First-principles data

TmRbSiSe4 [P21/m] was studied in r2SCAN+rVV10, where its electron effective mass along b equals 0.41 m_e, its electron mass parallel to the a-axis equals 0.61 m_e and its electron effective mass perpendicular to the ab plane equals 23 m_e.
PtSSe [R3m] (ordered R3m structure with 12% unlike-atom pairs) was studied in rev-vdW-DF2, where its E_f equals -0.40 eV/atom.
Within r2SCAN+U+rVV10, MnCo5MgO12 [P1] is found to have a volume of 9.9 Å³/atom.
PtEuSi [P213] was studied in r2SCAN, where its η_Q(Eu) equals 0.00, its principal component of the electric field gradient at the silicon site equals 3.59 ×10²¹ V/m² and its η_Q(Si) equals 0.00.
KAs2F7 [P21/c] was studied in r2SCAN+rVV10, where its nearest-neighbour As–F distance equals 1.75 angstrom and its nearest-neighbour K–F distance equals 2.62 angstrom.
Electrons in cesium hexafluorotitanate (Cs2TiF6) [Fm-3m] was studied in r2SCAN + spin-orbit coupling (remark: The electrons are so heavy that they may hop rather than move in bands, which the calculation assumes), where its thermopower at 900 K for a doping level of 1e+18 cm⁻³ equals -879 μV K⁻¹, its thermopower at 900 K for a doping level of 1e+19 cm⁻³ equals -681 μV K⁻¹, its thermopower at 900 K for a doping level of 1e+20 cm⁻³ equals -482 μV K⁻¹ and its thermopower at 900 K for a doping level of 1e+21 cm⁻³ equals -282 μV K⁻¹.
ScHf5Zr6 [Cmmm] was studied in r2SCAN, where its reflectivity at 450 nm equals 48 %, its reflectivity at 550 nm equals 52 %, its reflectivity at 633 nm equals 59 % and its reflectivity at 650 nm equals 61 %.
In5CrY [P4/mmm] was studied in r2SCAN, where its magnetic moment equals 0.50 μB/atom.
zirconium disulfide (ZrS2) [R-3m] was studied in r2SCAN+D3(BJ), where its E_f equals -1.86 eV/atom. When ZrS2 (P-3m1) is measured, the formation enthalpy is -135.3 kcal/mol (298 K).
C5H12ClNO [P21/c] was studied in r2SCAN+rVV10, where its 2p orbital population per N atom (occupied states) equals 3.9, its centre of gravity of the occupied N 2p states with respect to the top of the valence band equals -7.02 eV, its 3p orbital population per Cl atom (occupied states) equals 5.7 and its centre of gravity of the occupied Cl 3p states with respect to the top of the valence band equals -0.53 eV.
CoHC5O4 [C2/m] was studied in r2SCAN, where its energy above the hull (EAH) equals 165 meV per atom, its energy of cohesion equals 5.84 eV/atom and its ρ_calc equals 2.80 g/cm³.
MoBeCs2O4 [I-4] was studied in r2SCAN, where its volume equals 17.0 Å³/atom.
NaAg2Br4 [Imma] was studied in r2SCAN+rVV10, where its plasma frequency ω_p equals 1.98 eV, its Fermi velocity v_F (rms) equals 2.56 ×10⁵ m/s, its bulk resistivity × electron mean free path equals 35.4 ×10⁻¹⁶ Ω m², its ħω_p,min equals 1.47 eV, its maximum plasma energy ħω_p equals 2.66 eV and its resistivity × MFP along the best axis equals 22.8 ×10⁻¹⁶ Ω m².
Within r2SCANh, wurtzite zinc sulphide is found to have a calculated bandgap of 3.44 eV. As measured, it has a band gap of 3.91 eV (2H, 2 K, gap at Gamma).
Zn4CuRh [Cmcm] was studied in r2SCAN, where its real part of the dielectric function at 633 nm equals -7.1 and its Im(ε) at 633 nm equals 13.
Within r2SCAN+rVV10, SnNiTm [Pnma] is found to have a volume of 19.2 Å³/atom.
Within LDA, Cd4As2I3 [Pa-3] is found to have a volume of 29.0 Å³/atom. When it is measured, the volume is 30.46 Å³/atom (diffraction).
27R-silicon carbide was studied in r2SCANh, of the electrons alone, at long wavelengths, where its optical birefringence equals 0.051 and its RI equals 2.527. Measurements on SiC (6-layer polytype, P63mc) find a size of the birefringence of 0.043 (at 589 nm, Thibault's sodium-light value). Measurements on SiC (P63mc) find a refractive index of 2.68 (single crystal, single value for birefringent crystal).
scandium zirconate (Sc4Zr3O12) [P-1] was studied in r2SCAN, where its CBM effective mass equals 5.40 m_e.
InAl3P4 [Cm] was studied in PET-OMAD-S (machine-learned potential), where its bulk modulus equals 78 GPa.
Within r2SCAN+rVV10, ZnHgMg2S4 [I-42m] is found to have an E_f of -1.11 eV/atom.
Within r2SCAN, BaAu2SiS3Se [P1] is found to have a lattice parameter along the a axis of 6.360 angstrom, a b of 6.440 angstrom, a lattice parameter c of 6.508 angstrom, a ρ_calc of 5.963 g/cm³ and an average distance from each atom to its closest neighbor of 2.354 angstrom.
A (001)-oriented surface of Pt2BaSi2 [C2/c] (terminated by Si over Pt) was studied in r2SCAN, where its electron work function equals 3.82 eV.
MgYB [Cmcm] was studied in r2SCAN, where its DOS(E_F) equals 0.51 per eV per atom.
Ga on Zr's site next to N on O's site in monoclinic ZrO2 [P21/c] was studied in HSE06 (remark: shallow levels aren't counted), where its lowest stable charge state equals -2 e.
a rhombohedral Ti8C5(01-12) contact to cubic SrS(100) was studied in r2SCAN+rVV10 with HSE06 band edges (remark: this method failed a lab check: a barrier's change between two metals on one substrate), where its electron barrier height equals 0.493 eV and its hole barrier height equals 2.92 eV.
CeKGeS4 [P21] was studied in r2SCAN+rVV10 shifted to the HSE06 gap, where its refractive index at 589 nm for light polarized nearly perpendicular to the ab plane equals 2.05, its refractive index along the b axis at 589 nm equals 2.10 and its index of refraction at 4° to the a-axis for a wavelength of 589 nm equals 2.14.
TcTlHBr6 [P1] was studied in r2SCAN+rVV10 shifted to the HSE06 gap, where its calculated absorption threshold measured from the band-gap energy equals 0.09 eV, its direct optical absorption onset E_onset at 10 μm⁻¹ equals 2.69 eV, its α_dir(589 nm) equals 0.00 per μm and its limiting efficiency of a 0.5-micrometre-thick solar cell based on the direct absorption spectrum equals 15.0 %.
TlRb2Sb2 [C2/m] was studied in r2SCAN+rVV10, where its real part of the dielectric function at 633 nm equals 6.4 and its Im(ε) at 633 nm equals 5.8.
NiSbO9P2 [Pnma] was studied in HSE06, where its calculated direct band gap equals 2.19 eV and its calculated band gap in the presence of spin-orbit coupling equals 2.19 eV.
Within r2SCAN, Sn2InCa [P4/mmm] is found to have a second-order elastic constant C11 of 65.7 GPa, a second-order elastic constant C12 of 41.7 GPa, a second-order elastic constant C13 of 36.5 GPa, a second-order elastic constant C33 of 66.0 GPa, a second-order elastic constant C44 of 13.7 GPa and a second-order elastic constant C66 of 23.3 GPa.
Within r2SCAN, Co5Fe3 [Amm2] is found to have a DOS(E_F) of 0.66 per eV per atom.